Simulation summary

At the r2SCAN meta-GGA level, Fe2WB4 in Immm shows a computed Eg of 0.00 eV.
At the SevenNet-l3i5 (machine-learned potential) level, Ca3W2N6 in I4/mmm shows an enthalpy of formation of -0.95 eV/atom.
According to r2SCAN meta-GGA, TaPdF6 in Fm-3m (at 6 GPa) has a lattice constant a of 8.273 Å, a density ρ of 4.708 g/cm³, an average distance from each atom to its closest neighbor of 1.936 Å, a shortest F–neighbor distance in the first coordination shell of 1.892 Å, a maximum distance from F to its first-shell neighbors of 1.892 Å and a volume change of -10.41 %.
At the r²SCAN+rVV10 level, YSc6Te8 in Fm-3m (remark: metallic, and in good metals electrons carry most of the heat) shows a K/μ of 1.61, a longitudinal elastic wave velocity (vl) of 4.43 km s⁻¹, a shear-wave speed cs of 2.58 km s⁻¹, an average elastic wave velocity vm of 2.87 km s⁻¹, a Debye temperature θD of 285 K and a minimum lattice contribution to the thermal conductivity of 0.60 W/m-K.
According to r2SCAN meta-GGA, AuLa2LiO2Te2 in P-4m2 has a density ρ of 7.330 g/cm³, an average distance from each atom to its closest neighbor of 2.608 Å, a lattice constant a of 4.240 Å, a unit-cell parameter c of 9.692 Å and an average Te-site bond length (4 nearest neighbors) of 2.801 Å.
According to r2SCAN meta-GGA, CuSrS2O6 in P-1 has a density ρ of 3.78 g/cm³, a signed distance to the hull of all other phases (positive above) of 50 meV per atom and an atomisation energy per atom of 4.66 eV/atom.
According to r2SCAN meta-GGA, RhSbSe3 in Pnma has an electron effective mass along c of 0.50 m0, an electron m* (∥ a) of 0.66 m0 and an effective electron mass in the b direction of 0.82 m0.
At the r²SCAN+rVV10 level, PdSe2 (palladium diselenide) in P2_1/c (at 300 K) shows a κph of 11 W/m-K, a lattice thermal conductivity without isotope scattering of 11 W/m-K, a κ_lat (grain size 100 nm) of 6.5 W/m-K, a lattice thermal diffusivity of 6.2 mm²/s, an isochoric volumetric heat capacity of 1.78 MJ/(m³ K) and a heat-capacity-weighted mean anharmonic linewidth relative to frequency (%) of 0.77. Experimentally, PdSe2 (Pbca) has a thermal conductivity of 9.4 W/(m K) (nanostructure, 9.6 nm, in the basal plane, 295 K, suspended thermal bridge).
At the r2SCAN meta-GGA level, Hf2MoPt in Fm-3m shows a N(EF) of 0.33 per eV per atom.
According to DFT (PBEsol), MoPF6 in R-3 has an absorption edge at α = 10 μm⁻¹ of 3.192 eV, a reflectance (589 nm) of 14.80 %, a refractive index at 589 nm of 2.178, a k at 589 nm of 0.355, a refractive index at 193 nm of 1.853 and a k at 193 nm of 0.170.
At the r2SCAN meta-GGA level, YCa2SbO6 in R3 shows a K/μ of 1.98, a longitudinal elastic wave velocity (vl) of 7.07 km s⁻¹, a shear-wave speed cs of 3.89 km s⁻¹, an average elastic wave velocity vm of 4.33 km s⁻¹, a Debye temperature θD of 542 K and a minimum lattice contribution to the thermal conductivity of 1.5 W/m-K.
At the r2SCAN meta-GGA level, MoRhIr6 in P-6m2 shows a C11 of 612 GPa, a C12 of 214 GPa, a C13 of 228 GPa, a C33 of 652 GPa and a C44 of 118 GPa.
At the r2SCAN meta-GGA level, GaIn4CoY in P4/mmm shows an electric field gradient Vzz at Y of 0.26 ×10²¹ V/m², an asymmetry parameter η of the Y EFG tensor of 0.00, an electric field gradient Vzz at Co of 1.03 ×10²¹ V/m², an asymmetry parameter η of the Co EFG tensor of 0.00, a Co NQCC (absolute value) of 10.4 MHz and a highest Co NQR frequency of 2.24 MHz.
At the mBEEF level, substitutional Nb on the Te site (Nb_Te) in TeO3 (tellurium(VI) oxide) in P6_322 (1 in 12) (remark: doubtful: it includes the strain energy of another functional's geometry) shows an energy of substitution of -5.07 eV.
At the r2SCAN meta-GGA level, Sr2NiRh3As4 in P-4m2 shows a Ni 3d electron count per atom (filled states) of 9.0, a barycentre of the filled part of the Ni 3d band referenced to the Fermi energy of -1.73 eV, a Rh 4d electron count per atom (filled states) of 8.4, a barycentre of the filled part of the Rh 4d band referenced to the Fermi energy of -2.74 eV, an As 4s electron count per atom (filled states) of 1.7 and a barycentre of the filled part of the As 4s band referenced to the Fermi energy of -11.71 eV.
At the HLE17 level, ordered Mg0.75Zn0.25O in Pmm2 (at 16 GPa) shows a computed smallest valence-to-conduction band gap at the same k-point of 4.596 eV.
At the r²SCAN+U level, FeBiSr2O6 in P2_1/c (at 300 K) shows a κ_lat (a axis) of 3.0 W/m-K, a lattice thermal conductivity along [010] of 2.9 W/m-K and a lattice thermal conductivity along the c axis of 3.1 W/m-K.
At the r²SCAN+rVV10 level, InCuSrSe3 in P2_1/m shows a C46 of 1.3 GPa.
According to r²SCAN+U+rVV10, MnRb2Br2Cl2 in Immm has an enthalpy of formation of -1.82 eV/atom.
According to r2SCAN meta-GGA, the Sn2MgO3 (100) surface in Pnma (O termination above MgSn and Sn, from the bulk band edges) has a surface electron affinity of 3.60 eV.
According to r2SCAN meta-GGA, TlNi4Yb in F-43m has a N(EF) with SOC of 1.37 per eV per atom.
According to DFT (PBEsol), V3As2 in P4/m has a density of states within about 0.4 eV of the Fermi energy of 0.817 states/eV per atom, a spin polarization P close to the Fermi level of 9.86 % and a maximum local spin moment of 0.896 μ_B.
According to DFT-LDA, a sheet of Ge3Te4 in R-3m (2 layers) (remark: doubtful) has an energy of cleavage of 0.36 J/m².
According to DFT-LDA, AuMn3Ta2 in P6_3/mmc has a density of states within about 0.4 eV of the Fermi energy of 1.014 states/eV per atom.
At the HSE06 hybrid DFT level, BiLaO4 in C2/c shows a computed direct band gap of 2.47 eV, a computed SOC-corrected band gap of 2.49 eV and a computed smallest direct gap including spin–orbit coupling (SOC) of 2.49 eV.
At the r²SCAN+U shifted to the HSE06 gap level, FeZnF5 in P-1 shows a long-wavelength index of refraction of 1.54, an optical dielectric constant of 2.38, a refractive index at 589 nm of 1.56, a double refraction at long wavelengths of 0.051, a birefringence Δn at 589 nm of 0.058 and an Abbe number Vd of 40.
According to r2SCAN meta-GGA, AgPdYLa in Amm2 has an electric field gradient Vzz at La of -5.48 ×10²¹ V/m², an asymmetry parameter η of the La EFG tensor of 0.61, a La NQCC (absolute value) of 27.3 MHz, a highest La NQR frequency of 5.62 MHz, an electric field gradient Vzz at Y of 2.78 ×10²¹ V/m² and an asymmetry parameter η of the Y EFG tensor of 0.08.
According to r2SCAN meta-GGA, ordered AgAlS0.5Se1.5 in C2 (+3.6% uniaxial strain along [100]) has an E_strain of 4.267 meV per atom and a uniaxial stress (tension positive) of 1.675 GPa.
According to EAM (force field), WZr4 in I4/m (remark: without LO-TO splitting) has a highest phonon wavenumber at q = 0 (without LO–TO splitting) of 207 cm^-1.
At the r2SCAN meta-GGA level, TiFe2Pt8 in C2/m shows a slope of ln(magnetic moment) vs. ln(volume) of 0.56 and an incompressibility K of 235 GPa.
At the r²SCAN+rVV10 level, Bi2Sc6Sb3Te in C2/m shows a Sc 3d electron count per atom (filled states) of 1.8, a barycentre of the filled part of the Sc 3d band referenced to the Fermi energy of -2.55 eV, a Bi 6s electron count per atom (filled states) of 1.7, a barycentre of the filled part of the Bi 6s band referenced to the Fermi energy of -11.29 eV, a Bi 6p electron count per atom (filled states) of 4.0 and a barycentre of the filled part of the Bi 6p band referenced to the Fermi energy of -2.69 eV.
According to PBEsol+U, MgBaOS in P6_3mc has a lowest optical phonon frequency at Γ (imaginary shown as negative) of 52.00 cm^-1, an ε∞ (isotropic average) of 4.182, a direction-averaged n(0) of 2.045 and a birefringence n∥ − n⊥ relative to the optic axis of -0.097.